[r2SCAN, from the Fermi surface] theta-dinickel silicide: average plasma frequency ω_p = 5.48 eV [lab value: Ni2Si (Pnma): plasma energy 2.4 eV (optical)]
[r2SCAN+rVV10, from the Fermi surface] HfGeSi (space group #43): average plasma frequency ω_p = 5.97 eV
[r2SCAN, from the Fermi surface] PtSi (platinum silicide) (space group #198): average plasma frequency ω_p = 1.14 eV [lab value: PtSi (Pnma): plasma energy 3.69 eV (film, IR ellipsometry)]
[r2SCAN, from the Fermi surface] ThIr2 (space group Fd-3m): average plasma frequency ω_p = 4.13 eV
[r2SCAN+rVV10, from the Fermi surface] CdIn5S8 (space group F-43m): average plasma frequency ω_p = 2.76 eV
[PBEsol, from the Fermi surface] Zr₄Hf₂CsAs₃Te₆ (space group #12): average plasma frequency ω_p = 2.91 eV
[r2SCAN, from the Fermi surface] Ra2Al (space group C2/m): average plasma frequency ω_p = 2.09 eV
[r2SCAN, from the Fermi surface] MgReC2 (space group P63/mmc): average plasma frequency ω_p = 4.07 eV